With BEEF-vdW, we obtain for Y3Ru4Sb in R-3m a cell volume per atom of 19.0 Å3/atom. With r²SCAN+rVV10, we obtain for monoclinic nickel phosphorus triselenide in C2/m (remark: not the ground state) a cell volume per atom of 21.6 Å3/atom. Calculations on hexagonal Fe4Ru3Pd in P-6m2 with r²SCAN yield a cell volume per atom of 13.2 Å3/atom. Calculations on rhombohedral Ni3Sn4 in R-3m with r²SCAN yield a cell volume per atom of 18.2 Å3/atom. Experimentally, Ni3Sn4 (C2/m) has a volume of 17.86 Å³/atom (diffraction). Calculations on Y2SnSe in R-3m with r²SCAN+rVV10 yield a cell volume per atom of 27.0 Å3/atom. Calculations on Ca4SbBr5 in Cmmm with r²SCAN+rVV10 yield a cell volume per atom of 32.3 Å3/atom. With PET-MAD-S 1.6 (machine-learned potential), we obtain for orthorhombic AlGaSe3 in Pmm2 ((1+1) SL) a cell volume per atom of 25.3 Å3/atom. With r²SCAN+rVV10, we obtain for triclinic K2BrCl8 in P-1 a cell volume per atom of 29.2 Å3/atom. With r²SCAN, we obtain for cubic Rb2PbZnF6 in Fm-3m a cell volume per atom of 17.4 Å3/atom. Calculations on BeSiSb2 in I-42d with SCAN+rVV10 yield a cell volume per atom of 24.3 Å3/atom. With GGA-PBEsol, we obtain for monoclinic SrCd5Se6 in C2/m a cell volume per atom of 23.5 Å3/atom. With r²SCAN+SOC, we obtain for tetragonal HfTe in I41md a cell volume per atom of 23.5 Å3/atom. Calculations on orthorhombic Ba3PtSe2 in Immm with r²SCAN+rVV10 yield a cell volume per atom of 34.7 Å3/atom. With r²SCAN+rVV10, we obtain for monoclinic La5YP6 in C2/m a cell volume per atom of 26.9 Å3/atom. With r²SCAN+rVV10, we obtain for triclinic Li2HgGa2Cl6 in P-1 a cell volume per atom of 27.5 Å3/atom. With PET-MAD-S 1.6 (machine-learned potential), we obtain for LaAu2Sn2 in P4/nmm a cell volume per atom of 24.2 Å3/atom. Calculations on Ni5(SeO3)4Br2 in P-1 with r²SCAN+U yield a cell volume per atom of 14.7 Å3/atom. Measurements on it find a volume of 14.56 Å³/atom (293 K, diffraction). Calculations on orthorhombic YLuRu4Ge2Si2 in Amm2 with SevenNet-l3i5 (machine-learned potential) yield a cell volume per atom of 17.2 Å3/atom. Calculations on rhombohedral Hg3SnSeTe3 in R3m with DFT-LDA yield a cell volume per atom of 25.7 Å3/atom. With r²SCAN, we obtain for orthorhombic BaMg10Al2 in Fmmm a cell volume per atom of 23.9 Å3/atom. With r²SCAN, we obtain for trigonal ordered Sr0.5Ca0.5CuAs in P-3m1 (ε_[0001] = -1.5%, uniaxial) a cell volume per atom of 20.9 Å3/atom. Calculations on ilmenite magnesium titanium trioxide (ε_[0001] = -1.5%, uniaxial) with rigid-ion Morse (force field) yield a cell volume per atom of 10.5 Å3/atom. As measured, unstrained MgTiO3 (R-3) has a volume of 10.26 Å³/atom (diffraction). Calculations on monoclinic Cu7AgS4 in Cm with r²SCAN+D3(BJ) yield a cell volume per atom of 14.8 Å3/atom. Calculations on orthorhombic V4WRh5 in Pmmm with r²SCAN yield a cell volume per atom of 13.7 Å3/atom.